DFT results

Sc2InAlC (P4/mmm) was studied in DFT-r2SCAN, where its distance to the convex hull equals 55 meV/atom, its cohesive energy per atom equals 4.91 eV per atom, its DOS at the Fermi level equals 0.13 per eV per atom, its band value of the electronic specific heat coefficient equals 1.50 mJ/(mol K²) and its theoretical density equals 4.76 g/cm3.
Ni13Tm3B2 (P6/mmm) was studied in DFT-r2SCAN, where its distance to the convex hull equals 3 meV/atom, its DOS at the Fermi level equals 0.49 per eV per atom, its band value of the electronic specific heat coefficient equals 20.9 mJ/(mol K²), its theoretical density equals 9.73 g/cm3 and its total magnetic moment μ_tot excluding 4f electrons equals 0.00 μB per formula unit.
PdSr3 (Cmcm) was studied in r²SCAN+rVV10, where its distance to the convex hull equals 14 meV/atom, its cohesive energy per atom equals 2.89 eV per atom, its DOS at the Fermi level equals 0.46 per eV per atom, its band value of the electronic specific heat coefficient equals 4.36 mJ/(mol K²) and its theoretical density equals 3.96 g/cm3.
Within DFT-r2SCAN, InPd2Mg4 (P63/mmc) is found to have a distance to the convex hull of 93 meV/atom, a cohesive energy per atom of 2.89 eV per atom, a DOS at the Fermi level of 0.32 per eV per atom, a band value of the electronic specific heat coefficient of 5.25 mJ/(mol K²) and a theoretical density of 5.34 g/cm3.
Au2AgY3 (P4/mmm) was studied in DFT-r2SCAN, where its distance to the convex hull equals 23 meV/atom, its cohesive energy per atom equals 4.40 eV per atom, its DOS at the Fermi level equals 0.53 per eV per atom, its band value of the electronic specific heat coefficient equals 7.44 mJ/(mol K²), its theoretical density equals 9.14 g/cm3 and its SOC-corrected formation energy equals -0.743 eV per atom.
La5Si2Te2 (Cmce) was studied in r²SCAN+rVV10, where its distance to the convex hull equals 29 meV/atom, its cohesive energy per atom equals 5.20 eV per atom, its DOS at the Fermi level equals 0.51 per eV per atom, its band value of the electronic specific heat coefficient equals 10.89 mJ/(mol K²), its theoretical density equals 6.21 g/cm3 and its SOC-corrected formation energy equals -1.223 eV per atom.
Within DFT-r2SCAN, IrNbTi2 (Fm-3m) is found to have a distance to the convex hull of 49 meV/atom, a cohesive energy per atom of 6.28 eV per atom, a DOS at the Fermi level of 1.07 per eV per atom, a band value of the electronic specific heat coefficient of 10.12 mJ/(mol K²), a theoretical density of 10.13 g/cm3 and a SOC-corrected formation energy of -0.556 eV per atom.
Within DFT-r2SCAN, RhRuHf2 (Fm-3m) is found to have a distance to the convex hull of 54 meV/atom, a cohesive energy per atom of 6.97 eV per atom, a DOS at the Fermi level of 0.74 per eV per atom, a band value of the electronic specific heat coefficient of 7.00 mJ/(mol K²), a theoretical density of 13.69 g/cm3 and a SOC-corrected formation energy of -0.859 eV per atom.
Within DFT-r2SCAN, In3La5O (I4/mcm) is found to have a distance to the convex hull of 12 meV/atom, a cohesive energy per atom of 4.47 eV per atom, a DOS at the Fermi level of 0.50 per eV per atom, a band value of the electronic specific heat coefficient of 10.71 mJ/(mol K²) and a theoretical density of 6.31 g/cm3.
Sn4Zn3IrSr2 (P-4m2) was studied in DFT-r2SCAN, where its distance to the convex hull equals 110 meV/atom, its cohesive energy per atom equals 3.18 eV per atom, its DOS at the Fermi level equals 0.43 per eV per atom, its band value of the electronic specific heat coefficient equals 10.1 mJ/(mol K²), its theoretical density equals 7.27 g/cm3 and its SOC-corrected formation energy equals -0.363 eV per atom.
Within r²SCAN+rVV10, GaLa3Sb (P21/m) is found to have a distance to the convex hull of 25 meV/atom, a cohesive energy per atom of 4.61 eV per atom, a DOS at the Fermi level of 0.45 per eV per atom, a band value of the electronic specific heat coefficient of 5.30 mJ/(mol K²), a theoretical density of 6.33 g/cm3 and a SOC-corrected formation energy of -0.907 eV per atom.
Within DFT-r2SCAN, Ag3Mg6Sr2 (P-62m) is found to have a distance to the convex hull of 93 meV/atom, a cohesive energy per atom of 2.15 eV per atom, a DOS at the Fermi level of 0.55 per eV per atom, a band value of the electronic specific heat coefficient of 14.2 mJ/(mol K²) and a theoretical density of 3.72 g/cm3.
Within DFT-r2SCAN, ZnRu5Nb4 (P4/mmm) is found to have a distance to the convex hull of 55 meV/atom, a cohesive energy per atom of 6.16 eV per atom, a DOS at the Fermi level of 0.82 per eV per atom, a band value of the electronic specific heat coefficient of 19.2 mJ/(mol K²) and a theoretical density of 10.2 g/cm3.
Within r²SCAN+rVV10, TlICl5 (C2/c) is found to have a distance to the convex hull of 96 meV/atom, a cohesive energy per atom of 2.06 eV per atom, a DOS at the Fermi level of 0.10 per eV per atom, a band value of the electronic specific heat coefficient of 1.54 mJ/(mol K²), a theoretical density of 4.00 g/cm3 and a SOC-corrected formation energy of -0.560 eV per atom.
Sn2Pd (Fm-3m) was studied in DFT-r2SCAN, where its distance to the convex hull equals 0.0 meV/atom, its cohesive energy per atom equals 3.88 eV per atom, its DOS at the Fermi level equals 0.35 per eV per atom, its band value of the electronic specific heat coefficient equals 2.49 mJ/(mol K²), its theoretical density equals 8.39 g/cm3 and its SOC-corrected formation energy equals -0.332 eV per atom. Experimentally, Sn2Pd (I41/acd) has a Sommerfeld coefficient of 5.13 mJ/(mol K²) (at low temperatures, from the heat capacity, on a single crystal) and a formation enthalpy of -150 kJ/mol, or -0.518 eV per atom (at 300 K, by direct drop calorimetry).
Within DFT-r2SCAN, NiCoZr2Sb2 (I-42d) is found to have a distance to the convex hull of 23 meV/atom, a cohesive energy per atom of 5.03 eV per atom, a DOS at the Fermi level of 0.49 per eV per atom, a band value of the electronic specific heat coefficient of 6.90 mJ/(mol K²), a theoretical density of 7.99 g/cm3 and a SOC-corrected formation energy of -0.720 eV per atom.
Within r²SCAN+rVV10, Tl2Cs3Br7 (I4/mmm) is found to have a distance to the convex hull of 33 meV/atom, a cohesive energy per atom of 2.85 eV per atom, a DOS at the Fermi level of 0.18 per eV per atom, a band value of the electronic specific heat coefficient of 5.2 mJ/(mol K²), a theoretical density of 4.77 g/cm3 and a SOC-corrected formation energy of -1.377 eV per atom.
Within DFT-r2SCAN, Co2MnHf2 (Immm) is found to have a distance to the convex hull of 107 meV/atom, a cohesive energy per atom of 5.33 eV per atom, a DOS at the Fermi level of 0.67 per eV per atom, a band value of the electronic specific heat coefficient of 7.85 mJ/(mol K²), a theoretical density of 11.37 g/cm3 and a SOC-corrected formation energy of -0.251 eV per atom.
Within DFT-r2SCAN, AlZn4Sc (C2/m) is found to have a distance to the convex hull of 45 meV/atom, a cohesive energy per atom of 2.51 eV per atom, a DOS at the Fermi level of 0.29 per eV per atom, a band value of the electronic specific heat coefficient of 4.08 mJ/(mol K²) and a theoretical density of 5.83 g/cm3.
MgRaAs2 (Fmm2) was studied in r²SCAN+rVV10, where its distance to the convex hull equals 40 meV/atom, its cohesive energy per atom equals 3.38 eV per atom, its DOS at the Fermi level equals 0.06 per eV per atom, its band value of the electronic specific heat coefficient equals 0.60 mJ/(mol K²), its theoretical density equals 5.84 g/cm3 and its SOC-corrected formation energy equals -0.978 eV per atom.
Within DFT-r2SCAN, ZrMgY2 (P4/mmm) is found to have a distance to the convex hull of 65 meV/atom, a cohesive energy per atom of 3.90 eV per atom, a DOS at the Fermi level of 0.62 per eV per atom, a band value of the electronic specific heat coefficient of 5.84 mJ/(mol K²) and a theoretical density of 4.34 g/cm3.
Within DFT-r2SCAN, NdNi2Sn2 (I4/mmm) (remark: 4f levels left out) is found to have a distance to the convex hull of 49 meV/atom, a DOS at the Fermi level of 0.67 per eV per atom, a band value of the electronic specific heat coefficient of 7.90 mJ/(mol K²), a theoretical density of 8.20 g/cm3 and a SOC-corrected formation energy of -0.497 eV per atom.
Within DFT-r2SCAN, KAc2IrO8 (P2/m) is found to have a distance to the convex hull of 67 meV/atom, a cohesive energy per atom of 5.18 eV per atom, a DOS at the Fermi level of 0.26 per eV per atom, a band value of the electronic specific heat coefficient of 7.3 mJ/(mol K²), a theoretical density of 7.71 g/cm3 and a SOC-corrected formation energy of -2.036 eV per atom.
NaMgS2O8 (P-3m1) was studied in DFT-r2SCAN, where its distance to the convex hull equals 96 meV/atom, its cohesive energy per atom equals 4.39 eV per atom, its DOS at the Fermi level equals 0.50 per eV per atom, its band value of the electronic specific heat coefficient equals 14.2 mJ/(mol K²) and its theoretical density equals 2.61 g/cm3.
Within DFT-r2SCAN, FeRh3 (Cmmm) is found to have a distance to the convex hull of 26 meV/atom, a cohesive energy per atom of 5.34 eV per atom, a DOS at the Fermi level of 0.93 per eV per atom, a band value of the electronic specific heat coefficient of 8.80 mJ/(mol K²) and a theoretical density of 11.25 g/cm3.
Within r²SCAN+rVV10, YScTe (P4/nmm) is found to have a distance to the convex hull of 0.0 meV/atom, a cohesive energy per atom of 4.74 eV per atom, a DOS at the Fermi level of 0.45 per eV per atom, a band value of the electronic specific heat coefficient of 3.21 mJ/(mol K²), a theoretical density of 5.80 g/cm3 and a SOC-corrected formation energy of -1.050 eV per atom.
Within DFT-r2SCAN, ZnZr5As3 (P63/mcm) is found to have a distance to the convex hull of 83 meV/atom, a cohesive energy per atom of 5.26 eV per atom, a DOS at the Fermi level of 0.39 per eV per atom, a band value of the electronic specific heat coefficient of 8.28 mJ/(mol K²) and a theoretical density of 7.45 g/cm3.
VNi4Ge (C2/m) was studied in DFT-r2SCAN, where its distance to the convex hull equals 38 meV/atom, its cohesive energy per atom equals 4.76 eV per atom, its DOS at the Fermi level equals 0.61 per eV per atom, its band value of the electronic specific heat coefficient equals 8.58 mJ/(mol K²) and its theoretical density equals 8.83 g/cm3.
Zn3Au2Sr (P6/mmm) was studied in DFT-r2SCAN, where its distance to the convex hull equals 31 meV/atom, its cohesive energy per atom equals 2.63 eV per atom, its DOS at the Fermi level equals 0.41 per eV per atom, its band value of the electronic specific heat coefficient equals 5.76 mJ/(mol K²), its theoretical density equals 9.65 g/cm3 and its SOC-corrected formation energy equals -0.463 eV per atom.
Within DFT-r2SCAN, Pd3LaBa4O12 (C2/m) is found to have a distance to the convex hull of 21 meV/atom, a cohesive energy per atom of 4.91 eV per atom, a DOS at the Fermi level of 0.43 per eV per atom, a band value of the electronic specific heat coefficient of 20.4 mJ/(mol K²) and a theoretical density of 6.47 g/cm3.
Ga2Zn5Pt4 (P2/m) was studied in DFT-r2SCAN, where its distance to the convex hull equals 91 meV/atom, its cohesive energy per atom equals 3.73 eV per atom, its DOS at the Fermi level equals 0.25 per eV per atom, its band value of the electronic specific heat coefficient equals 6.5 mJ/(mol K²), its theoretical density equals 11.72 g/cm3 and its SOC-corrected formation energy equals -0.457 eV per atom.
PdIrNb14 (Cmmm) was studied in DFT-r2SCAN, where its distance to the convex hull equals 36 meV/atom, its cohesive energy per atom equals 6.47 eV per atom, its DOS at the Fermi level equals 0.91 per eV per atom, its band value of the electronic specific heat coefficient equals 34.4 mJ/(mol K²), its theoretical density equals 9.49 g/cm3 and its SOC-corrected formation energy equals -0.145 eV per atom.